Calculated properties

formula & symmetry & system & measured & theory & result \\
\hline
ordered Sn0.5Si0.5O2 & I-4 & - & - & PET-OMAD-S (machine-learned potential) & wavenumber of the lowest-lying optical phonon at the Brillouin zone centre (negative if imaginary) 131.8 1/cm; coefficient of linear expansion at 300 K averaged over the three principal axes 6.465 ×10⁻⁶ K⁻¹; Grüneisen coefficient at a temperature of 300 K 0.237; molar heat capacity at constant pressure and 300 K 51.51 J/(mol K); entropy S at T = 298.15 K 59.55 J/(mol K) \\
ErIrSn & P-62m & - & - & PBEsol, harmonic & harmonic lattice entropy at 298 K from PBEsol phonons 124.5 J/(mol K); PBEsol-calculated frequency of the lowest-lying cell-doubling phonon (negative for an unstable mode) 45 1/cm; ω_max(Γ) (PBEsol, no NAC) 187 1/cm; centroid of the PBEsol phonon density of states 116 1/cm; phonon zero-point energy (ZPE) with the PBEsol functional 21.5 meV/atom; edge ratio ν_high/ν_low of the lowest-frequency vibrational band gap calculated with PBEsol (1 if no gap opens) 1.13 \\
SrLiP & P63/mmc & - & - & DFT-PBEsol & entropy S at T = 298.15 K 87.51 J/(mol K) \\
ScNiB4 & Cmmm & - & - & PBEsol, quasi-harmonic to first order, at constant pressure, with the electrons' part, if any & constant-pressure heat capacity at 300 K calculated with PBEsol 99.6 J/(mol K) \\
sodium triborate (NaB3O5) & P21 & - & Na2B6O10 (phase not stated): heat capacity 243.51 J/(mol K) (single crystal, 298.15 K, drop calorimetry) & a learned potential, quasi-harmonic to first order, at constant pressure, on a structure that the potential relaxed and DFT didn't & Cp at 300 K (MLIP) 119.7 J/(mol K) \\
LiF & Fm-3m & at 15 GPa & LiF (Fm-3m) at ambient pressure: heat capacity 41.6 J/(mol K) (298.15 K, evaluated compilation), standard entropy 35.66 J/(mol K) (single crystal, 298.15 K, low-temperature calorimetry); LiF (NaCl structure, Fm-3m) at ambient pressure: Grüneisen parameter 1.64 (298 K, thermal expansion data); LiF (cubic, Fm-3m) at ambient pressure: linear thermal expansion coefficient 34.4 10⁻⁶/K & DFT-PBEsol & coefficient of linear expansion at 300 K averaged over the three principal axes 15.02 ×10⁻⁶ K⁻¹; Grüneisen coefficient at a temperature of 300 K 1.392; molar heat capacity at constant pressure and 300 K 36.86 J/(mol K); entropy S at T = 298.15 K 26.48 J/(mol K) \\
CsZr2Se6 & Immm & - & - & PBEsol, harmonic & edge ratio ν_high/ν_low of the lowest-frequency vibrational band gap calculated with PBEsol (1 if no gap opens) 1; phonon zero-point energy (ZPE) with the PBEsol functional 26.1 meV/atom; harmonic lattice entropy at 298 K from PBEsol phonons 342.0 J/(mol K); PBEsol harmonic phonon heat capacity CV at 298 K 215.1 J/(mol K) \\
ZrAl4 & P4/nmm & - & - & PET-MAD corrected by r2SCAN, by thermodynamic integration & temperature of fusion (T_fus) 1592 K; enthalpy of fusion from a DFT-corrected potential 110.0 kJ/mol; relative volume change upon melting from a DFT-corrected interatomic potential 7.1 % \\
CaCd2Sb2 & P-3m1 & - & - & DFT-PBEsol & entropy S at T = 298.15 K 225.80 J/(mol K) \\
Mg3BPb & Pm-3m & - & - & DFT-PBEsol & wavenumber of the lowest-lying optical phonon at the Brillouin zone centre (negative if imaginary) 91.66 1/cm; coefficient of linear expansion at 300 K averaged over the three principal axes 16.42 ×10⁻⁶ K⁻¹; Grüneisen coefficient at a temperature of 300 K 1.421; molar heat capacity at constant pressure and 300 K 115.00 J/(mol K); entropy S at T = 298.15 K 167.25 J/(mol K) \\
hexagonal magnesium diboride (MgB2) & - & - & linear thermal expansion coefficient 8.1 10⁻⁶/K, heat capacity 11.43 cal/(mol K) (293 K), standard entropy 8.6 cal/(mol K) (298 K) & DFT (LDA) & coefficient of linear expansion at 300 K averaged over the three principal axes 7.999 ×10⁻⁶ K⁻¹; Grüneisen coefficient at a temperature of 300 K 1.303; molar heat capacity at constant pressure and 300 K 48.51 J/(mol K); entropy S at T = 298.15 K 33.30 J/(mol K) \\
chalcopyrite CuTlSe2 & - & - & standard entropy 176.1 J/(mol K) (298 K, EMF) & DFT-PBEsol & wavenumber of the lowest-lying optical phonon at the Brillouin zone centre (negative if imaginary) 44.81 1/cm; coefficient of linear expansion at 300 K averaged over the three principal axes 7.289 ×10⁻⁶ K⁻¹; Grüneisen coefficient at a temperature of 300 K 0.765; molar heat capacity at constant pressure and 300 K 96.72 J/(mol K); entropy S at T = 298.15 K 171.48 J/(mol K) \\